Simulation summary

hybrid DFT (HSE06) gives Ag2AuF6 in P21/c a theoretical band gap of 0.3 eV. optB88-vdW gives ordered Ba0.5Sr0.5MgGe in P4mm a theoretical band gap of 0.0 eV. hybrid DFT (HSE06) predicts that Na3CrTi2S6 in C2/m has a theoretical band gap of 1.2 eV. DFT-PBEsol gives CdGa2PbAs4 in I-42m a theoretical band gap of 0.0 eV. hybrid DFT (HSE06) predicts that TlAgCd2As2Se6 in I-42m has a theoretical band gap of 1.8 eV. hybrid DFT (HSE06) gives La3AsTe6 in Cmc2_1 a theoretical band gap of 1.1 eV. DFT (r2SCAN) gives Ca6Au2Sn7 in C2/m a theoretical band gap of 0.0 eV. LAK predicts that NiAuPd3Ag in P-6m2 has a theoretical band gap of 0.0 eV. HISS gives ordered Ta0.5Nb0.5P2 in P1 a theoretical band gap of 0.0 eV. When unstrained MnAlGe (P4/nmm) is measured, the band gap is 0 eV (metallic, no gap). hybrid DFT (HSE06) gives manganese aluminum germanide (MnAlGe) in Pnma (same cell size and shape as MnAlSi) a theoretical band gap of 1.7 eV. r2SCAN+U predicts that lithium nickel silicate (Li2NiSiO4) in Pc has a theoretical band gap of 3.4 eV. hybrid DFT (HSE06) predicts that Sm3NS3 in Pnma (remark: 4f levels left out) has a theoretical band gap of 2.1 eV. As measured, CuInSe2 (I-42d) has a band gap of 1.03 eV. DFT (LDA) predicts that chalcopyrite CuInSe2 in I-42d has a theoretical band gap of 0.0 eV. DFT (r2SCAN) predicts that ordered TiTa0.5Nb0.5C2 in P2/m has a theoretical band gap of 0.0 eV. HSE06+D3(BJ) predicts that ordered MoSSe0.5Te0.5 in Cm (-2% isotropic strain within the (100) plane) has a theoretical band gap of 1.0 eV. GW (G₀W₀@r2SCAN) gives CaSnTe2 in P4/mmm a theoretical band gap of 0.6 eV.